MoFeB (molybdenum iron boride) (#62) by r²SCAN → largest atomic moment 2.16 μB, magnetisation 0.00 T, size of the spin polarisation at Fermi level 0.0 %, lead of parallel spins over the best other order -55.1 meV per magnetic atom
CaLaAgCd (P4mm) by r²SCAN → theoretical band gap 0.00 eV
Ti4CNH2 (R-3m) by phonons alone in r2SCAN, at 300 K → mean free path of electrons at 300 K in r2SCAN 4.2 nm
MgZn₂S₂Se (#119) by GGA-PBEsol → mean electron mass 0.17 m_e
rock-salt CaSe (Fm-3m), -1% biaxial strain in the (001) plane by r2SCAN+rVV10 → energy relative to the unstrained cell 2.405 meV/atom, mean in-plane stress, positive in tension -1.454 GPa
Mg2Cd3S5 (R3m) by r2SCAN+rVV10 → energy of formation -1.13 eV/atom
LiThAsTe (#160) by r2SCAN+rVV10 → density 6.64 g/cm³, energy above competing phases 119 meV/atom
cesium hydride (#221) by r2SCAN+rVV10 → volume 26.6 Å³/atom; vs observed: CsH (Fm-3m): volume 32.40 Å³/atom (diffraction)
Li4BaSb2 (P63/mmc), temperature: 600, bands: hse06, doping: 20 by r2SCAN's bands fitted to HSE06's (with spin-orbit coupling) → band gap of the bands used, in HSE06 with spin-orbit coupling, negative for an overlap 0.94 eV
CoMnSi₂N₄ (#4) by r²SCAN → volume 10.4 Å³/atom
U-Tc compound UTc₂ (#63) by r²SCAN → bulk modulus 168 GPa
Cd₂HgSeTe₂ (#119) by Stillinger-Weber (force field) → elastic constant C44 24.01 GPa, Poisson's ratio (Hill average) 0.305, longitudinal speed of sound in a polycrystal 3.320 km/s, transverse speed of sound in a polycrystal 1.757 km/s, elastic Debye temperature 184.8 K
Ag-Sn compound AgSn₂ (#225) by GGA-PBEsol → energy of formation 0.00 eV/atom
lithium antimonide (#225) by GW (G0W0@PBE) → theoretical smallest direct gap 3.243 eV; vs observed: Li3Sb (Fm-3m): smallest direct gap 3.1 eV (film, optical)
LaBiOSe₂ (#129) by rev-vdW-DF2 → volume 25.1 Å³/atom
chromium(II) fluoride (#14) by r2SCAN+U → energy of formation -2.69 eV/atom; vs observed: formation enthalpy -181 kcal/mol, or -2.616 eV/atom (single crystal, 298 K)